## Ba3PtSe2 in Immm
r2SCAN+rVV10 results
shear modulus: 22.5 GPa
Young's modulus (Y): 57.1 GPa
ν: 0.27
mass density: 6.10 g/cm3
bulk modulus B: 40.9 GPa
universal anisotropy: 1.2

## MgZnSe2 in P-4m2
r2SCAN+rVV10 results
shear modulus: 21.8 GPa
Young's modulus (Y): 58.1 GPa
ν: 0.33
mass density: 4.25 g/cm3
bulk modulus B: 58.5 GPa
universal anisotropy: 0.97

## CrCu47Sn16 in Cm
DFT (r2SCAN) results
shear modulus: 48 GPa
Young's modulus (Y): 128 GPa

## Sr3Zn4Al2 in C2/m
DFT (r2SCAN) results
shear modulus: 21.1 GPa
Young's modulus (Y): 53.5 GPa
ν: 0.27
mass density: 4.27 g/cm3
bulk modulus B: 37.7 GPa
universal anisotropy: 0.75

## alpha-quartz GeO2 in P3121
DFT (r2SCAN) results
shear modulus: 27.4 GPa
Young's modulus (Y): 67.3 GPa
ν: 0.23
mass density: 4.26 g/cm3
bulk modulus B: 40.1 GPa
universal anisotropy: 0.53
expt.: density = 4.28 g/cm³ (hexagonal quartz-like), bulk modulus = 39.2 GPa (single crystal, high-pressure single-crystal X-ray diffraction); GeO2 (amorphous): Young's modulus = 43.1 GPa, Poisson's ratio = 0.214 (glass); GeO2 (tetragonal, P42/mnm): shear modulus = 150 GPa (isotropic average)

## AuGeTe in Pca21
DFT (r2SCAN) results
shear modulus: 25.1 GPa
Young's modulus (Y): 67.9 GPa
ν: 0.35
mass density: 9.33 g/cm3
bulk modulus B: 76.1 GPa
universal anisotropy: 0.18

## ZrNi2As in P63/mmc
DFT (r2SCAN) results
shear modulus: 71.6 GPa
Young's modulus (Y): 189 GPa
ν: 0.32
mass density: 8.28 g/cm3
bulk modulus B: 174 GPa
universal anisotropy: 0.17

## Ca2MgRh4As3 in P-4m2
DFT (r2SCAN) results
shear modulus: 40.4 GPa
Young's modulus (Y): 109 GPa
ν: 0.35
mass density: 6.90 g/cm3
bulk modulus B: 121 GPa
universal anisotropy: 0.50